{"compound": "Br5ClCs2Ta", "space_group": "#107", "method": "r2SCAN+rVV10", "conduction-band effective mass parallel to the ab plane [m₀]": 2.4, "electron effective mass along [001] [m₀]": 1.3}
{"compound": "AlCoFeGa", "space_group": "#119", "method": "r²SCAN", "average spin moment m_s per Fe site including the moments it induces [μB]": 1.97, "average spin moment m_s per Co site including the moments it induces [μB]": 0.57}
{"compound": "a-Si0.67N0.17H0.16 (density 2.361 g/cm³)", "method": "r²SCAN", "remark": "a learned potential made the glass", "static k value": 13.112}
{"compound": "Ba5Zn4Al", "space_group": "P4/mmm", "method": "r²SCAN", "daylight transmittance of a 10 nm film [%]": 33, "width of the hyperbolic frequency range [eV]": 0.00, "mean ε2 over 800–2500 nm (interband only, no Drude term)": 26}
{"compound": "CsRuOsO6", "space_group": "Imma", "method": "r²SCAN", "orbital-resolved DOS at E_F for Ru 4d (eV⁻¹ per Ru atom)": 0.33, "orbital-resolved DOS at E_F for Os 5d (eV⁻¹ per Os atom)": 0.64, "orbital-resolved DOS at E_F for O 2p (eV⁻¹ per O atom)": 0.16}
{"compound": "AcLaO2Te", "space_group": "#107", "system": "at T = 300 K", "method": "r²SCAN", "κ_ph [W/(m·K)]": 6.5, "phonon thermal conductivity of the isotopically pure crystal [W/(m·K)]": 6.6, "lattice thermal conductivity at a grain size of 100 nm [W/(m·K)]": 4.7, "lattice thermal diffusivity α_L [mm²/s]": 4.1, "volumetric specific heat at constant volume [MJ/(m³ K)]": 1.58, "mode-heat-capacity-weighted average anharmonic linewidth as a percentage of frequency": 1.5}
{"compound": "Sb2Sr", "space_group": "#35", "method": "r2SCAN+rVV10", "average Bader charge of Sr [e]": 1.38, "average Bader charge of Sb [e]": -0.69}
{"compound": "Sc3Rh2Ge3", "space_group": "Cmcm", "method": "r²SCAN", "Re(ε) at 633 nm": 2.6, "absorptive part ε_2 of the complex permittivity for 633 nm light": 18}
{"compound": "CuGaOS", "space_group": "#14", "method": "r²SCAN", "hull distance [meV atom⁻¹]": 90, "energy of cohesion [eV per atom]": 4.20, "ρ [g/cm^3]": 4.49}
{"compound": "BCa2ClN2", "space_group": "#62", "method": "r²SCAN", "N a-axis RMS displacement at 298 K [Å]": 0.104, "√⟨u_b²⟩ of N at 298 K [Å]": 0.099, "root-mean-square displacement of nitrogen along the c axis at 298 K [Å]": 0.092, "Cl a-axis RMS displacement at 298 K [Å]": 0.110, "√⟨u_b²⟩ of Cl at 298 K [Å]": 0.108, "root-mean-square displacement of chlorine along the c axis at 298 K [Å]": 0.103}
{"compound": "Mn3Co", "space_group": "I4/mmm", "method": "r2SCAN + SOC", "MCA constant [MJ/m³]": 0.64, "anisotropy energy E_ani [meV per magnetic atom]": 0.052, "anisotropy field [T]": 1.5, "magnetic hardness parameter √(K/(μ₀M_s²))": 0.82, "upper limit of the energy product [kJ/m³]": 241, "spin magnetization [T]": 1.10}
{"compound": "Sn4SeS3", "space_group": "Pm", "system": "-3.6% biaxial strain in the (010) plane", "method": "HSE06", "theoretical E_gap [eV]": 0.82, "observed": "SnS0.75Se0.25 (alloy, orthorhombic, Pnma): smallest direct gap = 1.2 eV (film, UV-Vis transmission)"}
{"compound": "P63/mmc WSe2(0001) on Pm-3m CsBr(110)", "method": "r2SCAN+rVV10 with HSE06 band edges", "valence band offset (WSe2 relative to CsBr) [eV]": 1.21, "conduction band offset (WSe2 relative to CsBr) [eV]": -2.94}
{"compound": "Ir2La8PtRu", "space_group": "#10", "method": "r²SCAN", "number of electrons in occupied 5d states per Ir atom": 8.0, "mean energy of the filled iridium 5d states measured from the Fermi level [eV]": -2.97, "number of electrons in occupied 5d states per Pt atom": 8.9, "mean energy of the filled platinum 5d states measured from the Fermi level [eV]": -3.96}
{"compound": "CrO12Pu3Tl2", "space_group": "#12", "method": "r2SCAN+U", "volume per atom [Å^3/atom]": 15.5}
{"compound": "Ti4Zn5Ga", "space_group": "C2/m", "method": "r²SCAN", "remark": "metallic, and in good metals electrons carry most of the heat", "Pugh ratio (K/G)": 1.97, "longitudinal acoustic velocity [km s⁻¹]": 5.41, "S-wave velocity V_S [km s⁻¹]": 2.97, "v_m [km s⁻¹]": 3.31, "θ_Debye [K]": 399, "κ_ph,min [W/(m·K)]": 1.0}
{"compound": "B2Ni2Sm", "space_group": "#15", "method": "r²SCAN", "minimum B–B interatomic distance [Å]": 1.77, "shortest Ni–B bond length [Å]": 2.03, "shortest Sm–B bond length [Å]": 2.73}
{"compound": "CaMg4Zn", "space_group": "#51", "method": "r²SCAN", "single-crystal elastic constant C11 [GPa]": 48.7, "single-crystal elastic constant C12 [GPa]": 37.3, "single-crystal elastic constant C13 [GPa]": 21.7, "single-crystal elastic constant C22 [GPa]": 47.0, "single-crystal elastic constant C23 [GPa]": 28.6, "single-crystal elastic constant C33 [GPa]": 64.9}
{"compound": "beta-BeH2O2", "method": "r²SCAN", "remark": "without LO-TO splitting", "highest phonon wavenumber at q = 0 (without LO–TO splitting) [1/cm]": 3582}
{"compound": "NaLiCa2Cl6", "space_group": "R3", "method": "r2SCAN+rVV10", "volume per atom [Å^3/atom]": 24.3}
{"compound": "monoclinic ZrO2", "space_group": "P21/c", "system": "N on O's site next to Ta on Zr's site", "method": "HSE06", "metastable ε(+5/+4) − E_v [eV]": 1.39, "metastable E_c − ε(+5/+4) [eV]": 3.82, "metastable ε(+4/+3) − E_v [eV]": 1.07, "metastable E_c − ε(+4/+3) [eV]": 4.14, "metastable ε(+3/+2) − E_v [eV]": 1.75, "metastable E_c − ε(+3/+2) [eV]": 3.46}
{"compound": "beta-Ga2O3", "system": "(Zr_Ga–O_i) defect complex", "method": "HSE06", "binding energy for Fermi level at the host's own trapped hole's level (positive if bound) [eV]": -0.13, "binding energy for E_F = E_v + E_g/2 (positive if bound) [eV]": 0.46, "binding energy for n-type limit, E_F = E_c (positive if bound) [eV]": 2.19, "binding energy for neutral pair from neutral constituents (positive if bound) [eV]": 2.01}
{"compound": "cubic Gd2O3", "method": "r²SCAN", "enthalpy of formation [eV per atom]": -3.72, "observed": "formation enthalpy = -434 kcal/mol"}
{"compound": "tetragonal HfO3Sr", "system": "point defect In_Sr, 1-in-8 replacement", "method": "r2SCAN+rVV10", "theoretical widest DOS gap near the Fermi level E_F [eV]": 2.015, "theoretical energy gap between occupied and unoccupied states [eV]": 0.564, "observed": "undoped HfO3Sr (cubic perovskite, Pm-3m): band gap = 6.1 eV"}